Curie-Weiss temperature: theory against experiment

Gd2S3 (Pnma): calculated: r²SCAN -17 K | lab: -8 K
GdZnPO (R-3m): calculated: r²SCAN -28 K | lab: -12 K (give or take 1, from the magnetic susceptibility, on a single crystal)
MnPSe3 (R-3): calculated: r²SCAN -187 K | lab: -146 K (fitted from 280 to 400 K, from the magnetic susceptibility, on a powder)
layered LiCrO2: calculated: r2SCAN linear response -393 K | lab: -600 K (ordered NaCl type); -570 K (α-NaFeO2 type); -620 K (from the magnetic susceptibility)
cubic KMnF3: calculated: r2SCAN+U -134 K; r2SCAN+U fit to orders -134 K | lab: -158 K (single crystal, Curie-Weiss fit above 200 K, magnetic susceptibility)
tolbachite (CuCl2): calculated: r2SCAN+U+rVV10 -5.8 K | lab: -109 K (magnetic susceptibility)
face-centered cubic Pd: calculated: r²SCAN 522 K | lab: -228 K (fcc, from high-temperature Curie-Weiss fit); -578 K (fitted above 1000 K)